First-principles data

r2SCAN gives monoclinic Zr₂FeSb in #11 a largest spin moment within a sphere of 2.23 μB. r2SCAN+rVV10 gives InMnGaF6 in P312 (+1.5% biaxial strain in the (0001) plane) a net moment of 0.56 μB/atom. PET-MAD-S 1.6 (machine-learned potential) gives tetragonal ordered Sr₀.₇₅Ca₀.₂₅Br₂ in #139 (+3% axial strain along [001] at fixed cross-section) an energy relative to the unstrained cell of 6.052 meV/atom and a uniaxial stress, positive in tension of 1.928 GPa. r2SCAN gives hexagonal Ti₆MoGa in #187 a colour CIELAB (L*) of 81, a colour CIELAB (a*) of 1, a colour CIELAB (b*) of 5 and a colour CIELAB (C*) of 5. r2SCAN+rVV10 predicts that triclinic MnGa₂Te₃S in #1 (remark: without LO-TO splitting) has a top optical phonon of 314 cm-1. r2SCAN predicts that tetragonal Hf₄IrSi in #124 has an electrons per atom (filled shells, Hf 5d) of 3.0, a band centre from the Fermi level (filled shells, Hf 5d) of -1.90 eV, an electrons per atom (filled shells, Ir 5d) of 7.9, a band centre from the Fermi level (filled shells, Ir 5d) of -3.44 eV, an electrons per atom (filled shells, Si 3p) of 3.0 and a band centre from the Fermi level (filled shells, Si 3p) of -3.19 eV. r2SCAN gives trigonal CeHfTaO₆ in #149 (temperature: 300) (remark: without scattering by spins) a lattice thermal conductivity in its best direction at 300 K by the Boltzmann equation in r2SCAN of 6.20 W/(m K), a mean lattice thermal conductivity with one isotope of each element at 300 K by the Boltzmann equation in r2SCAN of 5.68 W/(m K), a lattice thermal conductivity along a at 300 K by the Boltzmann equation in r2SCAN of 6.20 W/(m K), a lattice thermal conductivity along b at 300 K by the Boltzmann equation in r2SCAN of 6.20 W/(m K) and a lattice thermal conductivity along c at 300 K by the Boltzmann equation in r2SCAN of 4.62 W/(m K). r2SCAN predicts that Hf2AlSi in P21/m has a volume of 18.0 Å³/atom. PBEsol predicts that ScAl2Si2 in P-3m1 (remark: without LO-TO splitting) has a top optical phonon of 392 cm-1. r2SCAN+rVV10 gives monoclinic CuAl₂Br₈ in #12 an electron density of states mass of 16 m_e, an effective density of conduction states at 300 K of 1.6e+21 per cm³, a distance to the next conduction band of its spin of 3.51 eV, a hole mass of 9.1 m_e, a hole density of states mass of 7.7 m_e and an effective density of valence states at 300 K of 5.4e+20 per cm³. r2SCAN gives cubic Co₂AlGe in #225 a magnetisation of 0.34 T and a spin polarisation at Fermi level of 43 %. MACE-MPA-0 (machine-learned potential) predicts that a Te-on-Br substitution (next to 2 K, 3 Rb and 1 Tl) in monoclinic Rb₂KTlBr₄ in #10 (on 1 of 16 sublattice sites) has a substitution energy of 2.70 eV. r2SCAN gives alpha-titanium aluminum carbide 312 (T = 600 K) a median free path (heat carriers) of 20 nm, a median speed (heat carriers) of 3.4 km/s and a median lifetime (heat carriers) of 5.8 ps. PBEsol gives monoclinic OsRuRh₈ in #10 a longitudinal speed of sound in a polycrystal of 6.411 km/s, a transverse speed of sound in a polycrystal of 3.701 km/s and an elastic Debye temperature of 513.4 K. r2SCAN+rVV10 gives monoclinic CoC₆O₂N₆H₈ in #12 an energy above hull of 290 meV/atom, a cohesive energy of 4.66 eV/atom and a density of 1.78 g/cm³. LDA predicts that MoP in P-6m2 (+1.6% uniaxial strain along [1-100]) has a volume of 14.1 Å³/atom. Experiment gives unstrained MoP (P-6m2) a volume of 14.35 Å³/atom (diffraction). r2SCAN+rVV10 predicts that monoclinic ordered Cs₂Sn₀.₅Ge₀.₅S₃ in #8 has a field gradient Vzz (Sn) of -13.8 ×10²¹ V/m², a field gradient's asymmetry (Sn) of 0.98, a field gradient Vzz (Ge) of -9.91 ×10²¹ V/m², a field gradient's asymmetry (Ge) of 0.77, a quadrupole coupling size (Ge) of 47.0 MHz and a highest NQR line (Ge) of 7.44 MHz. r2SCAN with spin–orbit coupling predicts that holes in the valence band of cubic SrY₂O₄ (strontium yttrium oxide) in #227 has a Seebeck coefficient at 900 K (doping 1e+18 per cm³) of 836 μV/K, a Seebeck coefficient at 900 K (doping 1e+19 per cm³) of 637 μV/K, a Seebeck coefficient at 900 K (doping 1e+20 per cm³) of 439 μV/K and a Seebeck coefficient at 900 K (doping 1e+21 per cm³) of 241 μV/K. r2SCAN+rVV10 predicts that C14H13N3OS in P-1 has an energy of formation of -0.09 eV/atom. r2SCAN gives orthorhombic Y₂Cu₅Ga₅ in #47 an absorption of a small sphere in water (400 to 700 nm) of 15 μm²/μm³ and an absorption of a small sphere in water (700 to 1350 nm) of 5.4 μm²/μm³. r2SCAN+rVV10 predicts that P21/c MoO2(010) on Fm-3m SrTe(100) (remark: this method failed a lab check: work of separation) has a work of separation of 0.673 J/m². PBE0 predicts that the Li-C pair (Li_{Ga}–C_{O}) in β-gallium oxide (remark: C_O–Li_Ga(+4) has rearranged away from the named sites) has a transition level above valence band (+4/+2) of 3.14 eV. r2SCAN+rVV10 gives rhombohedral Ca₂PI in #166 a work of adhesion to Ag(001) by r2SCAN+rVV10 of 0.31 J/m², an energy of the interface with Ag(001) by r2SCAN+rVV10 of 1.44 J/m² and a wetting ratio with Ag(001) by r2SCAN+rVV10 of 0.12. r2SCAN predicts that a Zn-on-Ni substitution (site 1 of 3) in tetragonal CoNi₃CuAl₅ in #99 (on 1 of 12 sublattice sites) (remark: doubtful) has a net spin moment of the cell of 2.174 μB. r2SCAN+rVV10 predicts that monoclinic KCa₂YBr₈ in #10 has an energy of formation of -2.16 eV/atom. r2SCAN shifted to the HSE06 gap gives normal spinel magnesium orthotitanate in #227 an onset of direct absorption at 10 per μm of 6.44 eV, a direct absorption at 589 nm of 0.00 per μm and an efficiency of an ideal solar cell 0.5 μm thick by direct absorption of 0.0 %. r2SCAN predicts that the Sn-N pair (Sn_{Hf}–N_{O}) in baddeleyite-type hafnium oxide has a lowest energy found relative to the nearest pair (charge -1, 4.6 Å apart) of 0.26 eV and a lowest energy found relative to the nearest pair (charge -1, 4.92 Å apart) of 0.29 eV. HSE06+D3(BJ) gives orthorhombic AgHSe in #39 (biaxially strained by +3% in the (100) plane) (remark: doubtful: it relaxed to a cell whose proportions differ from the given one's by over 8%) a lowest optical phonon at the zone centre (negative if imaginary) of 43.44 cm⁻¹. r2SCAN predicts that tetragonal Sr₂Zn₃Al₄Ge in #115 has a mean Bader basin volume (Sr) of 19.1 Å³, a mean Bader basin volume (Zn) of 25.0 Å³, a mean Bader basin volume (Al) of 16.2 Å³ and a mean Bader basin volume (Ge) of 29.2 Å³. Boltzmann equation in r2SCAN, with Be's mass set to 65.4 predicts that Zn3BeS4 in R3m (temperature: 300, grain: 20, mass of: Be, mass: 65.4) has a mean lattice thermal conductivity at 300 K by the Boltzmann equation in r2SCAN, with one element's mass changed of 14.43 W/(m K), a lattice thermal conductivity in its best direction at 300 K by the Boltzmann equation in r2SCAN, with one element's mass changed of 15.89 W/(m K), a lattice thermal conductivity in its worst direction at 300 K by the Boltzmann equation in r2SCAN, with one element's mass changed of 13.70 W/(m K), a ratio of the best direction's lattice thermal conductivity to the worst's at 300 K by the Boltzmann equation in r2SCAN, with one element's mass changed of 1.16, a mean lattice thermal conductivity with one isotope of each element at 300 K by the Boltzmann equation in r2SCAN, with one element's mass changed of 15.09 W/(m K) and a mean width of the phonons, as a share of their frequency, at 300 K by the Boltzmann equation in r2SCAN, with one element's mass changed of 1.86 %. WC predicts that rhombohedral Fe₃CoSi₄ in #146 (+3.6% equibiaxial strain in (0001), other strain components zero) has a density of states within about 0.2 eV of the Fermi level of 0.801 states/eV per atom, a spin polarisation near the Fermi level of -15.39 % and a largest spin moment on one atom of 0.773 μB. PBEsol gives monoclinic Sr₂PbO₂S₂ in #12 a shear modulus (Hill average) of 24.77 GPa, a Young's modulus (Hill average) of 65.21 GPa, a Poisson's ratio (Hill average) of 0.316, a longitudinal speed of sound in a polycrystal of 4.082 km/s and a transverse speed of sound in a polycrystal of 2.116 km/s.